With r²SCAN+SOC, we obtain for Ba1 Mg1 O8 Si2 Sr2 [#164] an Eg (r2SCAN+SOC) of 5.76 eV.
With r²SCAN+SOC, we obtain for In7Br9 [Pa-3] an Eg (r2SCAN+SOC) of 1.60 eV.
With r²SCAN+SOC, we obtain for Na2 O8 Ti3 Zn1 [#160] an Eg (r2SCAN+SOC) of 2.97 eV.
Calculations on F1 Hg2 O3 P1 [#72] with r²SCAN+SOC yield an Eg (r2SCAN+SOC) of 2.05 eV.
Calculations on Cl5 Rb2 Tl1 Zn1 [#140] with r²SCAN+SOC yield an Eg (r2SCAN+SOC) of 4.06 eV.
With r²SCAN+SOC, we obtain for C6H5Ag2ClO5S [P21/c] an Eg (r2SCAN+SOC) of 2.82 eV.
Calculations on KCd4P3 [R-3m] with r²SCAN+SOC yield an Eg (r2SCAN+SOC) of 0.32 eV.
Calculations on La2SnCl2 [P-3m1] with r²SCAN+SOC yield an Eg (r2SCAN+SOC) of 0.53 eV.
With r²SCAN+SOC, we obtain for Lu1 Na5 O16 W4 [#88] an Eg (r2SCAN+SOC) of 4.94 eV.
With r²SCAN+SOC, we obtain for K2 O6 Se2 Zn1 [#166] an Eg (r2SCAN+SOC) of 4.86 eV.
With r²SCAN+SOC, we obtain for C1 F5 La3 [#15] an Eg (r2SCAN+SOC) of 2.45 eV.
With r²SCAN+SOC, we obtain for KScSiS4 [P21] an Eg (r2SCAN+SOC) of 2.58 eV.
Calculations on Cu10 S13 Sb4 Zn2 [#121] with r²SCAN+SOC yield an Eg (r2SCAN+SOC) of 0.68 eV.
Calculations on Br4 In1 Rb2 Tl1 [#10] with r²SCAN+SOC yield an Eg (r2SCAN+SOC) of 2.88 eV.
In experiments on Cu1 In5 Te8 (alloy, I-42m), the band gap is 0.94 eV (UV-vis absorption). Calculations on Cu1 In5 Te8 [#5] with r²SCAN+SOC yield an Eg (r2SCAN+SOC) of 0.42 eV.
Calculations on Ba1 S6 Sb1 Ta1 [#149] with r²SCAN+SOC yield an Eg (r2SCAN+SOC) of 0.48 eV.
With r²SCAN+SOC, we obtain for C₁₀H₁₂F₂O₂S [#4] an Eg (r2SCAN+SOC) of 3.72 eV.
Calculations on K3 Rb3 S4 Te2 [#189] with r²SCAN+SOC yield an Eg (r2SCAN+SOC) of 0.53 eV.
Calculations on C34H26O4 [P-1] with r²SCAN+SOC yield an Eg (r2SCAN+SOC) of 1.21 eV.
Calculations on Ba1 In2 P2 [#11] with r²SCAN+SOC yield an Eg (r2SCAN+SOC) of 0.71 eV.
With r²SCAN+SOC, we obtain for Ga1 P1 S1 Zn1 [#160] an Eg (r2SCAN+SOC) of 2.25 eV.
With r²SCAN+SOC, we obtain for Na2 Rb1 Se4 Ta1 [#121] an Eg (r2SCAN+SOC) of 2.29 eV.
As measured, Ag2SO4 (Fddd) has a band gap of 3.86 eV (orthorhombic, powder, 300 K, UV-vis-NIR diffuse reflectance). With r²SCAN+SOC, we obtain for orthorhombic Ag₂SO₄ an Eg (r2SCAN+SOC) of 1.67 eV.
Calculations on Ba3CdSi2O8 [P-3m1] with r²SCAN+SOC yield an Eg (r2SCAN+SOC) of 4.58 eV.
With r²SCAN+SOC, we obtain for Ge1 Hg2 P4 Si1 [#82] an Eg (r2SCAN+SOC) of 0.98 eV.
Calculations on CaZnP14 [Pnma] with r²SCAN+SOC yield an Eg (r2SCAN+SOC) of 1.44 eV.
Calculations on Br4 Ge1 K2 [#43] with r²SCAN+SOC yield an Eg (r2SCAN+SOC) of 3.53 eV.
Calculations on I3 Sc1 [#148] with r²SCAN+SOC yield an Eg (r2SCAN+SOC) of 1.98 eV.
With r²SCAN+SOC, we obtain for C8H8Cl4N4Zn [Cmcm] an Eg (r2SCAN+SOC) of 3.27 eV.
With r²SCAN+SOC, we obtain for Cs4AgAuBr2 [I4/mmm] an Eg (r2SCAN+SOC) of 1.57 eV.
With r²SCAN+SOC, we obtain for O14 Tl3 V5 [#157] an Eg (r2SCAN+SOC) of 2.07 eV.
Calculations on C₁₃H₉FO₃ [#2] with r²SCAN+SOC yield an Eg (r2SCAN+SOC) of 3.25 eV.